r2SCAN+rVV10 predicts that TlLuSe2 (space group R-3m) has a modulus of rigidity (G) of 28.7 GPa, an elastic modulus of 71.9 GPa, a Poisson's ratio (μ) of 0.25, a D_calc of 8.14 g/cm3, a bulk modulus of 48.2 GPa and a universal elastic anisotropy index of 0.75.
DFT (LDA) gives Na2MnSnS4 (space group I-4, no. 82) (biaxially strained by +3% in the (001) plane, cell otherwise fixed) a magnetization M of 0.00 Bohr magnetons per atom.
DFT-PBEsol predicts that Ca2MgTe3 (space group P-3m1, no. 164) has a lowest optical phonon frequency at Γ (imaginary shown as negative) of 66.58 cm^-1, an ε_∞ (isotropic average) of 7.426, a mean coefficient of linear thermal expansion at T = 300 K of 16.18 ×10⁻⁶ K⁻¹, a linear thermal expansion coefficient perpendicular to the c axis at 300 K of 16.75 ×10⁻⁶ K⁻¹, a CTE ∥ c at 300 K of 15.03 ×10⁻⁶ K⁻¹ and a Grüneisen γ(300 K) of 1.546.
r2SCAN+U predicts that Na3NiF6 (space group P21/c) has a formation enthalpy of -2.59 eV per atom.
r2SCAN+rVV10 predicts that CuGaTeSe (space group Cc, no. 9) has a highest phonon frequency ω_max of 251 cm^-1, a highest LO phonon frequency at Γ of 251 cm^-1, an average phonon wavenumber of 145 cm^-1, a Debye temperature from the mean phonon frequency of 278 K, a maximum phonon gap width Δω_max of 9 cm^-1 and a zero-point vibrational energy of 27.0 meV per atom.
DFT-r2SCAN gives Ni9Ge2S2 (space group I-4m2, no. 119) a phonon cutoff energy of 50 meV.
r2SCAN with the gap of HSE06, with independent particles predicts that ZnBeTe2 (space group I-42d, no. 122) has a n_max at 633 nm of 2.85.
r2SCAN+rVV10 and r2SCAN gives Ba3As2P (space group P-62m, no. 189) an electron Fröhlich coupling constant of 0.917, a polaron binding energy for electrons of 20 meV, an electron polaron effective mass of 0.35 mₑ, an α_h of 1.43, a binding energy of the hole polaron of 31 meV and a polaronic hole mass of 1.2 mₑ.
DFT-r2SCAN gives cobalt-site germanium (Ge(Co)) in CuCoGaO4 (space group Imma, no. 74) (1 out of 4) (remark: not the ground state; doubtful) a density of states within about 0.4 eV of the Fermi energy of 0.234 states/eV per atom, a spin polarization P close to the Fermi level of -93.10 % and a total magnetic moment per cell of 15 Bohr magnetons.
r2SCAN+rVV10 predicts that Mo8BS16Br3 (space group R3) has a D_calc of 4.52 g/cm3, a signed distance to the hull of all other phases (positive above) of 8 meV per atom and a cohesive energy E_c of 4.78 eV per atom.
DFT-r2SCAN predicts that Hf2TaTiO8 (space group C222) has a D_calc of 7.440 g/cm3, an average nearest-neighbor distance ⟨d_NN⟩ of 2.005 Å, a unit-cell edge length a of 5.594 Å, a b of 10.19 Å, a unit-cell parameter c of 5.589 Å and a mean bond length between the Ta site and its 6 nearest neighbours of 1.998 Å.
DFT-HSE06 predicts that Ca2Ir2GaSi (space group P4mm, no. 99) has a calculated E_gap of 0.00 eV.
r2SCAN with HSE06 band edges gives hydrogen in an interstitial position (H(i)) in ordered Hf0.75Zr0.25O2 (space group P-1, no. 2) an E(+1/−1) - E_VBM of 3.85 eV and an E_CBM - E(+1/−1) of 1.66 eV.
DFT-r2SCAN predicts that ScHf2TiP4 (space group P2/m) has a Ti–P nearest-neighbor distance of 2.56 Å, a Hf–P nearest-neighbor distance of 2.59 Å and a Sc–P nearest-neighbor distance of 2.60 Å.
DFT-r2SCAN predicts that the oxygen vacancy neighboring oxygen-site fluorine (V(O)–F(O)) in hexagonal lanthanum oxide has an E(+3/+2) - E_VBM of 2.77 eV, an E(+2/+1) - E_VBM of 3.45 eV, an E(+1/−1) - E_VBM of 3.98 eV and an E(−1/−2) - E_VBM of 4.14 eV.
DFT-r2SCAN predicts that Cu6TiTaS8 (space group P-4m2) has an unscreened Drude plasma frequency ħω_p of 1.57 eV, a lowest plasmon energy ħω_pl of 0.67 eV, a transparency bandwidth above the plasmon resonance of 0.43 eV, a solar-weighted absorptance of an optically thick sample of 79 %, a T_vis of a 10 nm film of 84 % and a hyperbolic bandwidth of 0.00 eV.
r2SCAN+rVV10 predicts that orthorhombic LaAsTe(001)/cubic RbI(100) has an interfacial work of separation of 0.421 J/m², a minimum interfacial distance of 3.41 Å and an interfacial dipole shift of 0.852 eV.
DFT-r2SCAN gives NiRu3P8 (space group P2/m, no. 10) a single-crystal elastic constant C44 of 95.3 GPa, a single-crystal elastic constant C55 of 157 GPa, a single-crystal elastic constant C66 of 158 GPa, a single-crystal elastic constant C15 of 5.8 GPa, a single-crystal elastic constant C25 of -3.8 GPa and a single-crystal elastic constant C35 of -5.3 GPa.
DFT-r2SCAN gives InHfSbO6 (space group P-31c, no. 163) (300 K) a size of cubic forces relative to harmonic forces in per cent for classical thermal motion of 14, a % of heat-carrying phonon scattering from 4ph processes of 3 and a percentage contribution of tunneling to thermal conductivity of 4.
DFT-HSE06 gives aluminum-site nickel (Ni(Al)) in Sr2AlGeP (space group P21/m, no. 11) an acceptor ionization energy (0/−1) of 0.24 eV, an E_CBM - E(0/−1) of 0.44 eV, an E(−1/−2) - E_VBM of 0.61 eV and an E_CBM - E(−1/−2) of 0.08 eV.
r2SCAN+rVV10 predicts that C5H7N3 (space group P212121, no. 19) has a H–N nearest-neighbor distance of 1.01 Å, a C–H nearest-neighbor distance of 1.08 Å and a C–N nearest-neighbor distance of 1.34 Å.
As measured, Ca3Al2N4 (P21/c) has a volume of 13.71 Å³/atom (293 K, diffraction). DFT-r2SCAN gives alpha-Ca3Al2N4 a V/N of 13.6 A^3/atom.
DFT (LDA) predicts that ZrTi2MoZn2 (space group Cmmm) has a density of states within about 0.2 eV of the Fermi energy of 0.898 states/eV per atom.
r2SCAN+U gives Tl2CdCoF6 (space group P2/m, no. 10) an antiferromagnetic-to-paramagnetic transition temperature of 22 K, a mean-field critical temperature of 52 K, a θ_CW of -52 K, a magnon band width of 9.0 meV, a spin-wave velocity along the fastest direction of 5.5 km/s and a min. magnon speed of 2.0 km/s.